DFT results

According to DFT-HSE06, In5CuS8 (P-42m, tetragonal) has a calculated band gap of 1.54 eV. When In5CuS8 (alloy, Fd-3m) is measured, the band gap is 1.28 eV (300 K, photoresponse edge of a surface barrier).
According to DFT-HSE06, Sn4In2Ba3 (C2/m, monoclinic) has a calculated band gap with spin-orbit coupling of 0.00 eV.
According to DFT-PBEsol, a (101) thin film of Ta3B2 (thickness ≈ 9 Å, Hf substituted for the outermost Ta) has a density of states within about 0.2 eV of the Fermi level of 0.518 states/eV per atom.
At the r²SCAN+rVV10 level, SnSrK2Cl6 (R3, rhombohedral) shows a field gradient Vzz (Sr) of 1.13 ×10²¹ V/m², a field gradient's asymmetry (Sr) of 0.00, a quadrupole coupling size (Sr) of 8.35 MHz, a highest NQR line (Sr) of 1.39 MHz, a field gradient Vzz (Sn) of 0.59 ×10²¹ V/m² and a field gradient's asymmetry (Sn) of 0.00.
According to MS-B86bl, the Y2Mg4Ca3 (10-10) surface (P-3m1, trigonal) (9.5 Å thick layer) (remark: doubtful: it includes the strain energy of another functional's geometry) has a surface energy of 0.82 J/m2.
At the DFT-HSE06 level, alpha-PbO2-type GeO2 shows a lattice thermal conductivity in its best direction at 300 K by the Boltzmann equation in HSE06 of 30.65 W/(m K).
According to r²SCAN with spin–orbit coupling, conduction electrons in HfTe5 (Cmcm, orthorhombic) (remark: The undoped crystal's own electrons and holes change the coefficient by 10 μV/K or more up to 10¹⁹ per cm³ at 300 K, up to 10²⁰ at 600 K and up to 10²⁰ at 900 K, and the second set's often at heavier doping and lower temperature too. Those values hang on the gap, and on giving electrons and holes the same relaxation time. r2SCAN can close a real gap. HSE06 gives these bands a gap of 0.06 eV) has a Seebeck coefficient at 900 K (doping 1e+18 per cm³) of -61 μV/K, a Seebeck coefficient at 900 K (doping 1e+19 per cm³) of -71 μV/K, a Seebeck coefficient at 900 K (doping 1e+20 per cm³) of -150 μV/K and a Seebeck coefficient at 900 K (doping 1e+21 per cm³) of -120 μV/K.
At the DFT-r2SCAN level, Cu2BaSiSeS3 (P1, triclinic) shows a powder d of 13.1 pm/V, a largest d with pump and harmonic polarised alike of 23.4 pm/V and a Miller ratio of 0.121 pm/V.
At the DFT-r2SCAN level, TiGe2O6 (C2, monoclinic) shows a magnetic moment of 0.00 μB/atom.
At the DFT-HSE06 level, a manganese interstitial (Mn_i) in beta-Si3N4 (P6_3/m, hexagonal) shows a transition level above valence band (+2/+1) of 2.84 eV, a transition level below conduction band (+2/+1) of 2.93 eV, a transition level above valence band (+1/0) of 4.63 eV and a transition level below conduction band (+1/0) of 1.14 eV.
According to DFT-r2SCAN, a bismuth-on-niobium substitution (Bi_Nb) (site 2 of 2) in Nb3Ca2O8 (C2/m, monoclinic) (substituted fraction x = 1/6) (remark: doubtful: the average over energy may be far from the value at the Fermi level itself, and can even change the other way) has a density of states within about 0.4 eV of the Fermi level of 0.224 states/eV per atom.
According to r²SCAN with spin–orbit coupling, PbNa4Si2S6 (C2, monoclinic) has a r2SCAN gap with the coupling of 2.15 eV.
At the DFT-PBEsol level, Al3Ni4Nb2Ge3 (I4/mmm, tetragonal) shows a lowest optical phonon at the zone centre (negative if imaginary) of 87.35 cm⁻¹.
At the DFT-HSE06 level, C8H14Cl4CuN4S2 (P-1, triclinic) shows a calculated least direct gap of 2.01 eV.
At the DFT-HSE06 level, ordered Cd0.8Hg0.2Se0.4Te0.6 (R3m, rhombohedral) (+1.2% uniaxial deformation along [11-20]) shows a calculated smallest direct gap of 0.701 eV, an energy relative to the unstrained cell of 0.557 meV/atom and a uniaxial stress, positive in tension of 0.520 GPa.
At the r²SCAN+U level, TcFe2Sr3O9 (C2/m, monoclinic) shows a states at the Fermi level per eV per atom of its element (Sr 4d) of 0.032, a states at the Fermi level per eV per atom of its element (Fe 3d) of 0.068, a states at the Fermi level per eV per atom of its element (Tc 4d) of 1.50 and a states at the Fermi level per eV per atom of its element (O 2p) of 0.14.
At the vdW-DF level, Sc4Sr2S5O3 (Amm2, orthorhombic) (remark: doubtful: it includes the strain energy of another functional's geometry) shows an energy of mixing from SrSc2O4 and SrSc2S4 in the Cmcm structure of 117.9 meV/atom.
At the DFT-r2SCAN level, BeAs2 (P2_1/c, monoclinic) shows a mean Bader charge (Be) of 1.56 e and a mean Bader charge (As) of -0.78 e.
According to DFT-r2SCAN, Ni8Hf3Mg (R3m, rhombohedral) has an electrons per atom (filled shells, Hf 5d) of 3.2, a band centre from the Fermi level (filled shells, Hf 5d) of -2.85 eV, an electrons per atom (filled shells, Ni 3d) of 8.8 and a band centre from the Fermi level (filled shells, Ni 3d) of -2.22 eV.
According to DFT-r2SCAN, Li3LuCl6 (C2) has a volume of 21.7 Å³/atom.
At the Stillinger-Weber (force field) level, ordered HgSe0.2Te0.8 (I-4, tetragonal) shows a lowest optical phonon at the zone centre (negative if imaginary) of 51.46 cm⁻¹.
At the HSEsol+SOC level, Cr3Si-type PtTi3 shows a calculated band gap of 0.00 eV. Experimentally, PtTi3 (Pm-3n) has a band gap of 0 eV (a metal, no gap).
According to r²SCAN+U, PdNiFrF5 (Imma, orthorhombic) has an electron effective mass of 3.40 m_e.
At the DFT-r2SCAN level, Ir2ZrHfLa (I-4m2, tetragonal) shows a mean Bader basin volume (La) of 23.2 Å³, a mean Bader basin volume (Hf) of 15.5 Å³, a mean Bader basin volume (Zr) of 15.0 Å³ and a mean Bader basin volume (Ir) of 29.8 Å³.